How well do first-principles methods describe hcp Re (P63/mmc)?

Superconducting temperature
- calculated, PBEsol+SOC: 1.6 K
- calculated, DFT-r2SCAN: 6.2 K
- calculated, PBEsol+SOC, by Allen and Dynes formula: 1.8 K
- calculated, r2SCAN, by Allen and Dynes formula: 6.7 K
- calculated, PBEsol+SOC, by McMillan's formula: 1.8 K
- calculated, r2SCAN, by McMillan's formula: 6.5 K
- calculated, isotropic Eliashberg theory in r2SCAN: 6.2 K
- calculated, anisotropic Eliashberg theory in r2SCAN: 6.9 K
- measured: 1.698 K (hcp)
- measured: 1.7 K (hexagonal)

Shear modulus
- calculated, DFT (LDA): 194 GPa
- calculated, r2SCAN0: 201 GPa
- calculated, DFT-r2SCAN: 182 GPa
- calculated, vdW-DF2: 147 GPa
- calculated, revPBE+D3: 194 GPa
- calculated, DFT-PBE: 174 GPa
- calculated, vdW-DF-cx: 184 GPa
- calculated, DFT-HSE06: 193 GPa
- calculated, BEEF-vdW: 174 GPa
- calculated, PBE0: 200 GPa
- calculated, DFT-PBEsol: 186.2 GPa
- calculated, BLYP: 149 GPa
- calculated, HSEsol: 203 GPa
- calculated, PET-OMat-S (machine-learned potential): 141 GPa
- measured: 181 GPa (hcp)
- measured: 186 GPa
- measured: 178.6 GPa
- measured: 178 GPa (hexagonal)

Young's modulus
- calculated, r2SCAN+D4: 476 GPa
- calculated, rVV10: 439 GPa
- calculated, optB86b-vdW: 466 GPa
- calculated, DFT (LDA): 502 GPa
- calculated, r2SCANh: 501 GPa
- calculated, DFT-PBE: 451 GPa
- calculated, revPBE: 442 GPa
- calculated, B3LYP: 449 GPa
- calculated, DFT-PBEsol: 484.1 GPa
- calculated, DFT-HSE06: 500 GPa
- calculated, PBE0: 516 GPa
- calculated, DFT-r2SCAN: 472 GPa
- calculated, BEEF-vdW: 449 GPa
- calculated, PBE+D3: 479 GPa
- measured: 466 GPa (293 K)

Longitudinal speed of sound
- calculated, BLYP: 5.12 km/s
- calculated, RPBE: 5.33 km/s
- calculated, rVV10: 5.36 km/s
- calculated, vdW-DF3-opt2: 5.44 km/s
- calculated, DFT-PBE: 5.38 km/s
- calculated, r2SCAN+D4: 5.51 km/s
- calculated, PBE+D3: 5.47 km/s
- calculated, vdW-DF-cx: 5.48 km/s
- calculated, DFT-PBEsol: 5.517 km/s
- calculated, BEEF-vdW: 5.34 km/s
- calculated, DFT-r2SCAN: 5.485 km/s
- calculated, revPBE: 5.35 km/s
- calculated, PET-OMat-S (machine-learned potential): 5.025 km/s
- calculated, DFT (LDA): 5.56 km/s
- measured: 5360 m/s, or 5.36 km/s (hcp, 293 K)
- measured: 5.3 km/s (polycrystal)

Grüneisen parameter at 300 K
- calculated, PET-OMAD-S (machine-learned potential): 2.474
- calculated, DFT-r2SCAN: 2.506
- calculated, DFT-PBEsol: 2.374
- measured: 2.44

Entropy at 300 K
- calculated, DFT-r2SCAN: 37.27 J/(K mol Re)
- calculated, PET-OMAD-S (machine-learned potential): 37.78 J/(K mol Re)
- calculated, DFT-PBEsol: 36.54 J/(K mol Re)
- measured: 36.9 J/(mol K) (standard entropy, 298 K)